DFT results

Within r2SCAN+D4, silicon monoselenide (space group Cmc2<sub>1</sub>) is found to have a total magnetic moment per atom of 0.00 Bohr magnetons per atom.
Zn<sub>2</sub>RuLa<sub>3</sub> (space group P4/mmm) was studied in DFT-PBEsol, where its softest optical mode frequency at q = 0 (negative if unstable) equals 42.84 cm⁻¹.
The (101) surface of L10 CoPt (space group P4/mmm) (ending in CoPt over CoPt) was studied in DFT-r2SCAN, where its sphere-integrated magnetic moment of the topmost cobalt atoms equals 2.21 Bohr magnetons and its sphere-integrated magnetic moment of the topmost platinum atoms equals 0.35 Bohr magnetons.
Interstitial vanadium diffusion in 3C-carborundum (q=0, unpaired electrons: 5) was studied in RPA+ on HSE06's orbitals (remark: In r2SCAN, at the highest saddle, a mostly filled level lies 0.13 eV above the host's conduction edge, so with that method's gap the defect may not hold this charge there; If the spin changes on the way, to 3 unpaired electrons, the barrier in r2SCAN could be as low as 2.88 eV; If the spin changes on the way, to 3 unpaired electrons, the barrier in HSE06 could be as low as 2.90 eV; If the spin changes on the way, to 1 unpaired electrons, the barrier in r2SCAN in the smaller cell could be as low as 3.09 eV; this method missed its lab check), where its activation energy for 3D migration equals 3.70 eV.
NaOH·4H<sub>2</sub>O (space group C2) was studied in r2SCAN+rVV10, where its zz component of the Na electric-field-gradient tensor in its principal axis system equals -0.88 ×10²¹ V/m², its Na-site field-gradient asymmetry parameter equals 0.47, its size of the Na NMR quadrupolar coupling C<sub>Q</sub> equals 2.21 MHz and its highest zero-field quadrupole resonance frequency of the Na nuclei equals 1.15 MHz.
CuLaO<sub>2</sub> (space group Pmma) was studied in DFT-r2SCAN, where its softest optical mode frequency at q = 0 (negative if unstable) equals -77.78 cm⁻¹.
Within DFT-r2SCAN, CoInAs (space group Pmn21) is found to have a total magnetic moment per atom of 0.00 Bohr magnetons per atom.
D-type erbium sesquisulfide was studied in DFT-PBEsol, where its cell length a equals 9.991 angstrom, its c-axis lattice parameter equals 17.264 angstrom and its crystallographic angle β equals 98.67 degrees.
the (011) Hf<sub>2</sub>N<sub>2</sub>S surface (space group Immm) (N-terminated, with Hf beneath, from the bulk band edges) was studied in DFT-HSE06, where its surface electron affinity χ equals 2.73 eV.
Within DFT-r2SCAN, Y4AsPSe2 (space group P2/m) is found to have a plasma frequency ω<sub>p</sub> of 4.5 eV, an rms electron speed at E<sub>F</sub> of 0.73 ×10⁶ m/s, a logarithmic average phonon frequency ω<sub>log</sub> of 18 meV, an α²F(ω)/ω-weighted RMS phonon energy of 20 meV, a product λ⟨ω²⟩ of electron-phonon coupling strength and mean-square phonon energy of 120 meV² and a λ-weighted median phonon energy of 18 meV.
FeSnF6 (space group P-1) was studied in r2SCAN+U, where its magnitude of the Fe spin magnetic moment with spin-orbit coupling equals 3.49 Bohr magnetons.
Np<sub>2</sub>HgBr<sub>8</sub> (space group C2/m) was studied in r2SCAN+rVV10, where its DOS effective mass m<sub>d</sub>* of the conduction band equals 9.2 m0, its effective density of states in the conduction band at room temperature equals 7e+20 per cm³, its gap to the next-higher conduction band in the same spin channel equals 0.00 eV, its effective hole mass equals 0.80 m0, its hole DOS effective mass equals 1.2 m0 and its valence band effective density of states N<sub>v</sub> at room temperature equals 3.4e+19 per cm³.
Within DFT-PBEsol, La2Zn2Al4SiGe (space group Amm2) is found to have a density of states within about 0.4 eV of the Fermi energy of 0.453 states/eV per atom, a polycrystalline shear modulus in the Voigt-Reuss-Hill approximation of 41.36 GPa, a Hill Young's modulus E<sub>H</sub> of 106.7 GPa, a highest Γ-point phonon frequency of the simulation cell of 335.0 cm⁻¹, an alloy formation enthalpy from the I4mm parent compounds LaZnAl<sub>2</sub>Si and LaZnAl<sub>2</sub>Ge of -0.036 meV per atom and a Poisson's ratio (Voigt–Reuss–Hill average) of 0.290.
Within DFT-r2SCAN, W-Ta-Cu metallic glass (24 at.% Ta and 12 at.% Cu, balance W) (remark: a learned potential made the glass) is found to have a ρ of 17.1 g/cm³.
Within DFT-r2SCAN, the (110) SnHgAs<sub>2</sub> surface (space group I-42d) (remark: on (110), C next to Sn, H to As) is found to have a CH<sub>4</sub> dissociation barrier starting from the gas-phase molecule at the r2SCAN level of 1.606 eV, a kinetic barrier to dissociation of surface-bound CH<sub>4</sub> with the r2SCAN meta-GGA of 1.69 eV, an E<sub>TS</sub>(CH<sub>4</sub> dissociation, r²SCAN) of 1.61 eV and an E<sub>FS</sub>(CH<sub>4</sub> dissociation, adjacent fragments, r²SCAN) of -0.04 eV.
Si on Ga's site in InGa7As8 (space group F-43m) (site 24g at 0.0 0.25 0.25) was studied in DD-RSH-CAM (remark: further charges may be stable), where its (+/0) defect level above the top of the valence band equals 1.19 eV and its (+/0) defect level below the bottom of the conduction band equals 0.00 eV.
Within DFT-r2SCAN, Ni<sub>4</sub>La<sub>2</sub>GeP<sub>3</sub> (space group P4mm) is found to have a single-crystal elastic constant C11 of 235 GPa, a single-crystal elastic constant C12 of 62.1 GPa, a single-crystal elastic constant C13 of 76.9 GPa, a single-crystal elastic constant C33 of 112 GPa, a single-crystal elastic constant C44 of 90.4 GPa and a single-crystal elastic constant C66 of 59.5 GPa.
tetragonal BaSm2PdO5 (space group P4/mbm) was studied in DFT-r2SCAN, where its mean Bader atomic volume of barium equals 22.7 Å^3, its mean Bader atomic volume of samarium equals 14.5 Å^3, its mean Bader atomic volume of palladium equals 16.2 Å^3 and its mean Bader atomic volume of oxygen equals 12.6 Å^3.
Within r2SCAN+rVV10, C20H10F10 (space group P-1) is found to have an average volume per atom of 10.1 Å3/atom. Measurements on it find a volume of 11.21 Å³/atom (293 K, diffraction).
Tm on Tb's site in KTbS2 (space group R-3m) (in the growth that favours it most) was studied in r2SCAN+rVV10 with HSE06 band edges, where its defect formation energy at mid-gap equals 0.05 eV.
Within DFT-r2SCAN, Al<sub>2</sub>Ca<sub>3</sub> (space group C2/c) is found to have a single-crystal elastic constant C11 of 60.1 GPa, a single-crystal elastic constant C12 of 22.8 GPa, a single-crystal elastic constant C13 of 22.0 GPa, a single-crystal elastic constant C22 of 47.0 GPa, a single-crystal elastic constant C23 of 22.8 GPa and a single-crystal elastic constant C33 of 67.1 GPa.
Within DFT-r2SCAN, lithium strontium aluminum fluoride (space group P2<sub>1</sub>/c) is found to have an average volume per atom of 11.9 Å3/atom.
ScSnF7 (space group P21/c) was studied in DFT-r2SCAN, where its n(F 2p) per atom summed over filled states equals 5.6 and its centre of gravity of the occupied F 2p states with respect to the top of the valence band equals -1.57 eV.
Within r2SCAN+rVV10 with HSE06 band edges, a Sb dopant on a Sn site in SnCuLa<sub>3</sub>Se<sub>7</sub> (space group P6<sub>3</sub>) (in the growth limit that most favours this defect) is found to have a defect formation energy at mid-gap of 0.56 eV.